NaNi3O6 (space group C2/m) by r2SCAN+rVV10 => computed band gap 0.61 eV
wurtzite BeO (space group P63mc), at 20 GPa by GW (G0W0@PBE) => computed band gap 11.36 eV [experiment: BeO (wurtzite, P63mc) at ambient pressure: band gap = 10.6 eV]
ScP (space group Fm-3m), on the lattice of ScAs by LDA => computed band gap 0.00 eV [experiment: unstrained ScP (Fm-3m): band gap = 1.1 eV]
NaFeS2 (space group P41212) by r2SCAN => computed band gap 1.13 eV
K2NiF4-type Ca2SiO4 (space group I4/mmm) by HSE06 => computed band gap 6.12 eV
LuO(OH) (space group Pnma) by r2SCANh => computed band gap 5.83 eV
ordered Rb0.25K0.75Cl (space group Pm-3m) by PBE0@PBE => computed band gap 7.21 eV
Y2ScAlO6 (space group I4/m), 4 GPa by PBEsol => computed band gap 3.34 eV
rhombohedral Al4C3, biaxially strained by +1% in the (0001) plane by HSE06 => computed band gap 2.19 eV [experiment: unstrained Al4C3 (R-3m): band gap = 2.3 eV (single crystal, optical absorption)]
MnMoN2 (space group Pbcm) by r2SCAN => computed band gap 0.61 eV
Mg4TiSiO8 (space group P2_1/m) by r2SCANh => computed band gap 6.09 eV
AuAlTe2 (space group I-42d) by HSE06 => computed band gap 1.19 eV
CsTl3I4 (space group Cmmm) by DD-r2SCANH with spin-orbit coupling => computed band gap 3.30 eV
Y2Sc3N5 (space group C2/m) by PBE (remark: doubtful: the gap is so narrow that the bands may be crossed or inverted) => computed band gap 0.09 eV
ordered Zn0.5Cd0.5Se (space group Cm) by PBE0@PBE => computed band gap 2.50 eV [experiment: Zn0.5Cd0.5Se (alloy, F-43m): band gap = 2.1 eV (experimental value quoted from Adachi's 2009 compilation)]
Hf2Co2SbAs (space group I-42d) by HSE06 => computed band gap 1.59 eV
wurtzite-stannite Cu2CdGeS4 (space group Pmn21) by PBE0 => computed band gap 2.45 eV [experiment: band gap = 2.05 eV (orthorhombic)]
Ti4WSb (space group Cmmm) by r2SCAN => computed band gap 0.00 eV
NaCl-type LuS by LDA => computed band gap 0.00 eV
KRuO3 (space group R-3m) by HSE06 => computed band gap 2.34 eV
K2NiF4-type Sr2TiO4, (001) in-plane biaxial strain of -3%, no out-of-plane cell relaxation by PBEsol => computed band gap 2.15 eV [experiment: unstrained Sr2TiO4 (Ruddlesden-Popper n=1 layered perovskite, tetragonal, I4/mmm): band gap = 3.33 eV (powder, UV-Vis diffuse reflectance)]
tetragonal inverse spinel Zn2GeO4 by DD-r2SCANH with spin-orbit coupling => computed band gap 4.91 eV [experiment: Zn2GeO4 (willemite, R-3): band gap = 4.6 eV]
EuWO4Cl (space group C2/m) by r2SCAN => computed band gap 0.42 eV
delta-HAlO2 (space group Pmn2_1), biaxially strained by -1.5% in the (001) plane by GW (G0W0@PBE) => computed band gap 9.18 eV